First-principles data

We ran DFT-r2SCAN on cubic Sc2AgAu in No. 225 and found that its bandgap calculated with spin–orbit coupling (SOC) is 0.00 eV.

When S replacing Cl (S_{Cl}) (site 2 of 2) in rhombohedral RbCl in No. 160 (doped with 12.5% sulfur) is calculated with rMGGAC, the cell spin magnetic moment is 1.002 μ_B.

When tetragonal Na2Ti2As2O in No. 139 is calculated with DFT-r2SCAN, the average on-site IFC (Na) is 34 N/m, the average on-site IFC (Ti) is 155 N/m, the average on-site IFC (As) is 108 N/m and the average on-site IFC (O) is 188 N/m.

When Ca2Pd2Cd in Immm is calculated with DFT-r2SCAN, the interband contribution to ε_2 at 3 eV is 6.2 and the interband contribution to ε_2 at 5 eV is 3.8.

When MgAl2O4(111) on Sr3V2O8(0001) is calculated with r2SCAN+rVV10, the work of separation W_sep is 2.73 J/m², the closest atomic contact across the interface is 1.85 angstrom and the interface dipole is 0.876 eV.

We ran r2SCAN with HSE06 band edges on H at an interstitial site (H_{i}) in orthorhombic Ba4MgSi2N6 in No. 70 (in the growth limit that most favours this defect) and found that its formation energy (charge +1, Fermi level at VBM) is -0.61 eV and its formation energy (charge -1, Fermi level at VBM) is 2.31 eV.

We ran PET-OMat-S (machine-learned potential) on tetragonal Zn5In2S8 in No. 119 and found that its ΔE_f is -0.72 eV/atom.

When tetragonal Ti2Ni9Sn in No. 123 is calculated with DFT-r2SCAN, the average Ti Bader charge is 1.46 e, the average Ni Bader charge is -0.39 e and the average Sn Bader charge is 0.57 e.

When hexagonal CsMnH3 in No. 194 is calculated with DFT-r2SCAN, the effective mass of electrons is 1.00 m_e.

When the single-layer WSe2/ZrSiTe interface is calculated with r2SCAN+rVV10, the work per unit area to rigidly separate the interface is 0.292 J/m², the interfacial spacing is 3.59 angstrom, the contact work function is 4.91 eV and the vacuum level change (sheet-covered minus bare surface) is -0.00168 eV.

We ran DFT-r2SCAN on tetragonal BaCaMgSn2 in No. 119 and found that its ΔE_f is -0.64 eV/atom.

We ran DFT-r2SCAN on triclinic MgAl2SeS2Te in No. 1 (remark: without LO-TO splitting) and found that its top zone-centre optical mode is 429 cm⁻¹.

We ran r2SCAN+rVV10 with HSE06 band edges on Im-3m Fe(100) on F-43m HoNiSb(100) (remark: this method failed a lab check: a barrier's change between two metals on one substrate; 4f levels left out) and found that its n-type Schottky barrier height is 0.16 eV and its p-type Schottky barrier height is 0.26 eV.

We ran DFT-r2SCAN on monoclinic Li2AgUSe4 in No. 10 and found that its absolute local spin moment on U including SOC is 1.46 μ_B.

When Pm-3m LuMg(111) on P-3m1 Ba5Nb4O15(0001) is calculated with r2SCAN+rVV10, the closest atomic contact across the interface is 2.07 angstrom and the interface dipole is 0.39 eV.

We ran DFT-HSE06 on Sr3SbN in P63/mmc and found that its theoretical E_g (direct) is 1.51 eV, its bandgap calculated with spin–orbit coupling (SOC) is 1.45 eV and its theoretical direct band gap with SOC is 1.45 eV. Experiment gives Sr3SbN (Pm-3m) an optical gap of 1.15 eV (at an unstated temperature, by diffuse reflectance, on a powder) and a band gap of 1.15 eV (powder, diffuse reflectance).

We ran DFT-HSE06 on the tetragonal CuIn3P2Te2 (114) surface in No. 115 (top layer CuIn3P2Te2, then CuIn3P2Te2, from the bulk band edges) and found that its E_vac − E_VBM is 5.12 eV.

We ran the RPA on formation and cohesion (on r2SCAN's orbitals) on cubic GeTe and found that its cohesive energy E_coh from ACFDT-RPA is 3.00 eV/atom. Measurements on GeTe (R3m) find a cohesive energy of 589 kJ/mol (heats of formation).

When monoclinic Bi3CuO6 in No. 10 is calculated with r2SCAN+U, the mean atomic volume is 14.6 A^3/atom.

When rhombohedral PtGaO2 in No. 166 is calculated with DFT-r2SCAN, the platinum 5d density of states at the Fermi energy per eV per platinum atom is 0.38, the gallium 4s density of states at the Fermi energy per eV per gallium atom is 0.001, the gallium 4p density of states at the Fermi energy per eV per gallium atom is 0.002 and the oxygen 2p density of states at the Fermi energy per eV per oxygen atom is 0.008.

When orthorhombic TlY2AgS4 in No. 63 is calculated with DFT-r2SCAN, the E_hull is 33 meV atom⁻¹, the cohesive energy (E_coh) is 4.74 eV/atom, the density is 5.30 g/cc and the formation energy with SOC is -1.596 eV/atom.

We ran optB88-vdW on orthorhombic Ge2Si in No. 44 (uniaxial strain ∥ [001]: -1.5%) and found that its theoretical bandgap energy is 0.34 eV.

When the (100) surface of Ti3InN in C2/m (17.7 Å film) is calculated with DFT-r2SCAN, the surface energy γ is 1.67 J/m².

We ran DFT-r2SCAN on triclinic Mn3S4 in No. 2 and found that its shear modulus is 32.1 GPa, its elastic modulus (E) is 81.0 GPa, its negative ratio of transverse to axial strain is 0.26, its density is 3.80 g/cc, its bulk modulus −V(∂P/∂V) is 53.3 GPa and its universal anisotropic index is 0.52.